HSE06 hybrid DFT predicts that K4Na2Fe(HF2)3F6 [No. 3] has a theoretical band gap of 5.30 eV.

Measurements on HoFeO3 (Pnma) find an optical gap of 2.07 eV (taking the gap as direct, at room temperature, from a Tauc plot of absorbance, on a polycrystal). HSE06 hybrid DFT gives holmium ferrite (HoFeO3) [No. 62] (remark: 4f levels left out) a theoretical band gap of 3.65 eV.

r2SCAN meta-GGA gives Sr3ZrSe5 [No. 51] a theoretical band gap of 1.44 eV.

r2SCAN+rVV10 predicts that MnTiSe3 [No. 11] has a theoretical band gap of 0.33 eV.

r2SCAN+rVV10 predicts that AgPbBr3 [Pm] (-1.2% biaxial strain in the (001) plane) has a theoretical band gap of 2.67 eV.

HSE06 hybrid DFT gives YSc2N3 [No. 164] a theoretical band gap of 0.90 eV.

HSE06 hybrid DFT gives Ga2AlInAs3Sb [Cm] (-1% biaxial strain in the (100) plane) a theoretical band gap of 1.11 eV.

HSE06 hybrid DFT gives Ga2AlAs3 [No. 156] (+3.6% biaxial (0001) strain at constant perpendicular cell length) a theoretical band gap of 0.93 eV.

r2SCAN+rVV10 gives the (001) surface of Pt4Ag [C2/m] (12.0 Å film) a theoretical band gap of 0.00 eV.

In the lab, Sb5O7I (P21/c) shows an optical gap of 3.3 eV (2MC, single crystal, 298 K, optical absorption edge). LC-ωPBE gives Sb5O7I [No. 14] (using the r2SCAN-rVV10 relaxed structure) a theoretical band gap of 8.39 eV.

HSE06 hybrid DFT gives Cd3ZnS2Te2 [R3m] (+0.5% biaxial strain in the (0001) plane) a theoretical band gap of 0.98 eV.

PBEsol+U+SOC gives CaF2-type chromium(IV) oxide a theoretical band gap of 0.29 eV.

HSE06 hybrid DFT gives Nb3Co2Cu [No. 164] (uniaxial strain ∥ [11-20]: +1%) a theoretical band gap of 0.00 eV.

HSE06+D3 predicts that CS2 [Cmce] (-2.4% biaxial strain in the (001) plane) has a theoretical band gap of 4.28 eV.

HSE06 hybrid DFT predicts that TbYO2(OH)2 [No. 6] (remark: 4f levels left out) has a theoretical band gap of 5.69 eV.

HSE12s gives SnGe5Se5Te [No. 156] a theoretical band gap of 0.51 eV.

HSEsol predicts that Ti4VCo [No. 123] has a theoretical band gap of 0.00 eV.

HSE06 hybrid DFT gives TlCuCd3Zn7Co2S13 [No. 8] a theoretical band gap of 0.94 eV.

As measured, MnI2 (P-3m1) has a band gap of 4.4 eV (film, 1 layer, scanning tunnelling microscopy and spectroscopy). B3LYP gives manganese diiodide (MnI2) [No. 164] (remark: it relaxed far from the starting structure) a theoretical band gap of 3.92 eV.

r2SCAN+U predicts that PbCo2(HPO4)(PO4)(OH)·H2O [No. 11] has a theoretical band gap of 3.58 eV.

HSE06 hybrid DFT gives C16H20O3S [No. 9] a theoretical band gap of 3.72 eV.

HSE06 hybrid DFT predicts that Na5AgS3 [No. 15] has a theoretical band gap of 2.56 eV.

GW (G0W0 from r2SCAN) predicts that Zr3O3N2 [No. 8] has a theoretical band gap of 4.16 eV.

HSE06 hybrid DFT gives calcium metavanadate (CaV2O6) [No. 21] a theoretical band gap of 4.07 eV.